DFT results

r2SCAN meta-GGA predicts that MoPt3 in Pm-3m, #221 (+1.5% (001) biaxial strain) has a V/N of 15.7 Å³ per atom.
HSE06 + spin-orbit coupling gives electrons in Zn2SnSiAs4 in I-4 a Seebeck coefficient at room temperature and a carrier concentration of 1e+18 cm⁻³ of -204 μV/K, a Seebeck coefficient at room temperature and a carrier concentration of 1e+19 cm⁻³ of -114 μV/K and a Seebeck coefficient at room temperature and a carrier concentration of 1e+20 cm⁻³ of -67 μV/K.
r2SCAN meta-GGA predicts that Cr3Na3S8Si in R-3m, #166 has a splitting between the top valence band and the next same-spin band of 0.00 eV.
r2SCAN with HSE06 band edges predicts that a Mo_V center in brannerite cadmium metavanadate (remark: further charges may be stable) has a zero-phonon line energy E_ZPL for capture of a hole by the defect with charge 0 of 2.91 eV, a relaxation energy for hole capture in charge state 0 of 0.42 eV, a mean energy of the phonons coupled to hole capture by a centre of charge 0 of 76 meV and a free-to-bound emission peak (radiative hole capture, initial q = 0) of 2.50 eV.
r2SCAN+SOC predicts that Ga5Sb2AsTe3 in Pmm2 (remark: doubtful: the gap is so narrow that the bands may be crossed or inverted) has a theoretical band gap Eg of 0.07 eV.
HSE06 hybrid DFT predicts that AgAl8(100) in I4/mmm, #139 (12.8 Å thick film) has a vacuum work function of 4.20 eV.
revPBE0 predicts that Li3RhO4 in Cmmm (-1% biaxial strain in the (010) plane) has a maximum zone-centre vibrational frequency of the computational cell of 710.8 1/cm, a maximum site-projected spin moment of 0.994 Bohr magnetons, an E(ε) − E(0) of 0.915 meV per atom and a mean biaxial stress (tension positive) of -1.660 GPa.
r2SCAN+D4 gives schreibersite (triiron phosphide) a Fe spin moment of 2.64 Bohr magnetons. When it is measured, the ordered moment is 1.25 μB (for Fe, neutron diffraction).
r2SCAN meta-GGA predicts that Cd2O6TeTl2 in C2/m, #12 has an E above hull of 38 meV per atom, a cohesion energy of 3.45 eV/atom, a mass per unit volume of 7.80 g/cm³ and a SOC-corrected formation energy of -1.084 eV/atom.
r2SCAN+rVV10 predicts that amorphous Ti–Pb–Nb–Si–O (11.7 at.% Ti, 9.9 at.% Pb, 7.1 at.% Nb, 6.7 at.% Si and 64.5 at.% O) (remark: a learned potential made the glass; the cells have voids; this method failed its lab check; its conductivities tend to be low) has an Allen–Feldman κ at 100 K of 0.321 W m-1 K-1, an Allen–Feldman κ at 150 K of 0.440 W m-1 K-1, an Allen–Feldman κ at 200 K of 0.526 W m-1 K-1, an Allen–Feldman κ at 250 K of 0.588 W m-1 K-1, an Allen–Feldman κ at 400 K of 0.695 W m-1 K-1 and an Allen–Feldman κ at 500 K of 0.730 W m-1 K-1.
r2SCAN meta-GGA gives MoRhTa4 in P4/mmm, #123 an avg. Bader vol. (Ta) of 16.1 Å3, an avg. Bader vol. (Mo) of 17.5 Å3 and an avg. Bader vol. (Rh) of 18.9 Å3.
r2SCAN meta-GGA gives NbO5Ta in Cc, #9 (remark: without LO-TO splitting) a highest-frequency Γ mode without LO–TO splitting of 959 1/cm.
r2SCAN meta-GGA gives La2Pt6Si in C2/m, #12 a Si 3p PDOS per atom integrated over occupied states of 2.7 and a silicon 3p band centre (filled states only, Fermi level at zero) of -4.68 eV.
r2SCAN+rVV10 predicts that PbSe3Tl4 in P4/ncc, #130 has an E above hull of 0.0 meV per atom, a cohesion energy of 3.07 eV/atom, a mass per unit volume of 9.10 g/cm³ and a SOC-corrected formation energy of -0.412 eV/atom. In the lab, PbSe3Tl4 (P4/ncc) shows a density of 9.067 g/cm³ (tetragonal, calculated from lattice parameters, X-ray).
r2SCAN+rVV10, against HSE06's band edges predicts that a Tl_Cd center in CdMg2S2Se in Cmc2_1, #36 has a donor energy level below the bottom of the conduction band of 1.42 eV, an acceptor ionization energy ΔEA from the valence band edge of 2.34 eV and an ionization energy of the deepest defect level, measured from the nearer band edge of 1.42 eV.
r2SCAN with HSE06 band edges gives a N_O center in ordered Sr0.25Ca0.75O in Pm-3m, #221 (Wyckoff position 1b at (0.5, 0.5, 0.5), most favourable chemical potential limit for the defect) a formation energy in the 0 charge state with the Fermi level at the valence band maximum of 1.08 eV and a formation energy in the -1 charge state with the Fermi level at the valence band maximum of 3.20 eV.
HSE06 hybrid DFT gives the (100) surface of Au2Ag3 in Fdd2 (9.7 Å film) (remark: doubtful) a N(E) within ~0.2 eV of EF of 0.219 states/eV per atom.
r2SCAN meta-GGA gives Ag2BaMgO8V2 in P-3, #147 an energy separation between the two highest valence bands of 0.00 eV.
r2SCAN meta-GGA gives CaLaPt2Zn2 in P-3m1, #164 (at the lattice parameters of SrLaPt2Zn2) a lowest zone-centre optic mode frequency (negative when imaginary) of 48.20 1/cm.
r2SCAN meta-GGA gives Ga3Y3Zn in C2/m, #12 a theoretical band gap Eg of 0.00 eV.
r2SCAN meta-GGA predicts that CuInO3SSr2 in P4/nmm, #129 has a bulk modulus of 93 GPa.
HSE06 hybrid DFT gives CdGa4Sb4Se in R3m, #160 a theoretical direct band gap of 0.745 eV.
GGA-PBEsol predicts that ordered Si0.875Ge0.125 in I-42m, #121 has a theoretical direct band gap of 0.550 eV.
r2SCAN+U predicts that MgMnO7P2 in P-1, #2 has a d ln μ/d ln V of the magnetic moment μ of -0.01.
GGA-PBEsol gives Cd4S5Te2Zn3 in R3m, #160 (remark: without LO-TO splitting) a highest-frequency Γ mode without LO–TO splitting of 319 1/cm.
r2SCAN+rVV10 gives I4/mmm NbPd3(001) on F-43m TiPtGe(100) (remark: this method failed a lab check: work of separation) a work of separation (WoS) of 3.50 J/m2.
r2SCAN meta-GGA predicts that Au3In7La in R-3c, #167 has a V/N of 23.4 Å³ per atom.
r2SCAN meta-GGA gives Al3Ge4Ho2 in Cmce, #64 an unscreened intraband plasma energy of 3.72 eV, a minimum unscreened plasma energy over polarizations of 1.88 eV, a lowest plasmon frequency of 16.11 eV, an opaque-surface solar absorptance α_sol of 36 %, a luminous transmittance of a 10 nm thick film of 12 % and a hyperbolic bandwidth of 0.00 eV.
r2SCAN+rVV10 predicts that Cl8Na2NpPu in P2/m, #10 has a density-of-states mass of conduction electrons of 15 mₑ, a Nc at room temperature of 1.4e+21 cm^-3, a separation between the lowest conduction band and the next one of the same spin of 0.18 eV, an energy separation to the opposite-spin conduction band minimum of 1.59 eV, a mh* of 11 mₑ and a hole density-of-states effective mass of 8.7 mₑ.
PBEsol+U, on the structure from r2SCAN+U gives GdMoO6Ti in Pmc2_1, #26 a clamped-ion dielectric permittivity ε(∞) of 6.73.
r2SCAN+rVV10 gives Zr3S in Cmcm an elastic shear modulus of 60 GPa and an elastic modulus of 156 GPa.
r2SCAN with HSE06 band edges gives a F_O center in Ba2F2O9Ti4 in C2/m, #12 (Wyck. 4i, x/a = 0.12, y/b = 0, z/c = 0.35) (remark: further charges may be stable) a donor level (+1/0) above Ev of 3.54 eV and a donor level (+1/0) below Ec of 0.58 eV.